Task: estimate the r2SCAN result for trigonal Ga2Ru3Sc [P-3m1].
Answer: compression modulus 198 GPa

Task: estimate the r2SCAN shifted to the HSE06 gap result for tetragonal Au4Sn4Ti3 [I-42m].
Answer: calculated onset energy in excess of the band gap E_g 0.54 eV, direct absorption onset at α = 10 μm⁻¹ 1.27 eV, direct absorption coefficient at 589 nm 54 per μm and ideal solar cell efficiency for a 0.5 μm thick absorber with direct absorption only 12.7 %

Task: estimate the r2SCAN result for monoclinic AgHfSc [C2/m].
Answer: unscreened Drude plasma energy 2.56 eV, minimum principal-axis bare plasma energy ħω_p,min 2.20 eV, lowest plasmon energy 12.83 eV, localised surface plasmon Q factor (−ε_1/ε_2) for 633 nm light 0.25, percentage of solar radiation absorbed by an opaque slab 41 % and luminous transmittance T_lum for a 10 nm thin film 25 %

Task: estimate the r2SCAN result for tetragonal Fe2Ge2Nd [I4/mmm].
Answer: mean imaginary dielectric constant ε₂ due to interband transitions at wavelengths of 800 to 2500 nm 26

Q: What does r2SCAN+D4 give for the (1 0 -2) facet of monoclinic AsGe3Te6 [P21/m]?
A: The E_surf is 0.21 J/m².

Q: What does r2SCAN give for rhombohedral Ba2BiO6Sb?
A: The calculated energy band gap is 2.34 eV.

Task: estimate the r2SCAN result for tetragonal BaGe3Pd [I4mm].
Answer: L* 76, a* 1, CIELAB yellow-blue coordinate b* -3 and CIELAB chroma 3

Task: estimate the PBEsol result for a Cl atom occupying a Se lattice site (Cl_{Se}) (next to 1 Pb and 5 Sn) in tetragonal PbSe2Sn [P4/nmm] (25% Cl doping).
Answer: calculated highest occupied to lowest unoccupied eigenvalue gap 0.000 eV

Task: estimate the r2SCAN result for hexagonal HTeY [P63/mmc].
Answer: electron band mass 0.36 m0

Q: What does PBEsol give for tetragonal RuTi4W [P4/mmm]?
A: The bulk resistivity at room temperature is 58.2 μΩ cm.

Experimentally, MgGeO3 (R-3) has a volume of 9.67 Å³/atom (diffraction).
Task: estimate the PBEsol result for ilmenite-type MgGeO3 [R-3].
Answer: average volume per atom 9.8 Å³ per atom

Q: What does r2SCAN give for monoclinic Al2O4Sr (calculated at 300 K)?
A: The lattice contribution to the thermal conductivity parallel to a is 2.8 W m⁻¹ K⁻¹, the lattice thermal conductivity along the b axis is 2.5 W m⁻¹ K⁻¹ and the κ_L,c is 2.8 W m⁻¹ K⁻¹.

Task: estimate the r2SCAN result for orthorhombic AlLa2Sn [Amm2] (remark: metallic, and in good metals electrons carry most of the heat).
Answer: B/G ratio 1.63, longitudinal sound velocity 4.22 km s⁻¹, transverse sound velocity 2.45 km s⁻¹, average sound velocity 2.72 km s⁻¹, Debye characteristic temperature 257 K and κ_min 0.51 W m⁻¹ K⁻¹

Q: What does r2SCAN+rVV10 give for MgCd3Te4 [P-43m]?
A: The E_above_hull is 2 meV/atom, the cohesive energy E_c is 2.62 eV atom⁻¹, the mass per unit volume is 5.28 g cm⁻³ and the SOC-corrected formation energy is -0.634 eV atom⁻¹.

Task: estimate the r2SCAN result for cubic NbRh7 [Fm-3m] (remark: metallic, and in good metals electrons carry most of the heat).
Answer: electronic thermal conductivity from the Wiedemann–Franz law at 300 K 70 W m⁻¹ K⁻¹, B/G ratio 1.78, longitudinal sound velocity 6.33 km s⁻¹, transverse sound velocity 3.59 km s⁻¹, average sound velocity 3.99 km s⁻¹, Debye characteristic temperature 492 K and κ_min 1.3 W m⁻¹ K⁻¹

Q: What does MS-PBEl give for cubic OY3Zr [Pm-3m]?
A: The calculated energy band gap is 0.00 eV.

Q: What does PBEsol give for PbZrO3 [R-3] (+1% uniaxial strain along [0001]) (remark: doubtful: it relaxed to a cell whose proportions differ from the given one's by over 8%)?
A: The hole conductivity effective mass (directional harmonic mean) is 1.204 m0, the strain energy per atom is -0.062 meV/atom and the uniaxial tensile stress (negative in compression) is 0.092 GPa.

Q: What does r2SCAN+rVV10 give for rhombohedral Br6Na2Te [R-3] (calculated at 300 K)?
A: The median group velocity v_g of the heat carriers in the direction of maximum thermal conductivity is 0.98 km s⁻¹ and the median heat-carrier lifetime in the most thermally conductive direction is 5.4 ps.

Q: What does r2SCAN give for Sb3Ti on amorphous HfO2 (remark: a learned potential made the glass)?
A: The work function of the separated electrode is 4.21 eV and the W_sep (unrelaxed) is 0.702 J/m².

Task: estimate the r2SCAN + SOC result for Ag9BS6 [P1] (remark: The undoped crystal's own electrons and holes change the coefficient by 10 μV/K or more up to 10¹⁸ per cm³ at 600 K and up to 10¹⁹ at 900 K, and the second set's often at heavier doping and lower temperature too. Those values, of which some even have their sign reversed, hang on the gap, and on giving electrons and holes the same relaxation time. r2SCAN usually makes a gap too narrow. HSE06 gives these bands a gap of 1.17 eV).
Answer: intrinsic electrical conductivity divided by the relaxation time at 600 K 0.016 ×10¹⁸ per Ω m s and intrinsic electrical conductivity divided by the relaxation time at 900 K 0.23 ×10¹⁸ per Ω m s

Q: What does r2SCAN give for scheelite-type DyO4V (calculated at 600 K)?
A: The phononic part of the thermal conductivity is 3.6 W m⁻¹ K⁻¹, the isotope-pure lattice thermal conductivity (LTC) is 3.6 W m⁻¹ K⁻¹, the κ_ph with boundary scattering for 100 nm grains is 2.9 W m⁻¹ K⁻¹, the phononic thermal diffusivity is 1.1 mm²/s, the volumetric heat capacity at constant volume is 3.22 MJ/(m³ K) and the heat-capacity-weighted anharmonic phonon linewidth as a percentage of frequency is 3.6.

Task: estimate the r2SCAN result for monoclinic GeS5Sc5 [C2/m].
Answer: total e–ph coupling constant 0.18, relative contribution of the three lowest phonon branches to λ 7 %, superconducting transition temperature 0.00 K, anisotropic T_c 0.00 K, renormalized Sommerfeld coefficient γ_0(1 + λ_ep) 6.5 mJ/(K² mol of formula units) and electronic density of states N(E_F) for both spin directions 0.21 per eV per atom

Q: What does r2SCAN+rVV10 give for Cs3Te2Se2 [P-1]?
A: The spin polarization of the current (negative for minority spin) is 0.00 %, the √⟨v_F²⟩ is 3.12 10⁵ m/s, the minimum plasma frequency over all directions is 0.47 eV, the product of bulk resistivity and electron mean free path is 50.1 10⁻¹⁶ Ω m², the ρλ along the best axis is 19.4 10⁻¹⁶ Ω m² and the worst-axis ρλ product is 279.9 10⁻¹⁶ Ω m².

Q: What does r2SCAN give for triclinic BrF6HgP [P1]?
A: The band gap E_g neglecting spin-orbit coupling (r2SCAN) is 2.34 eV.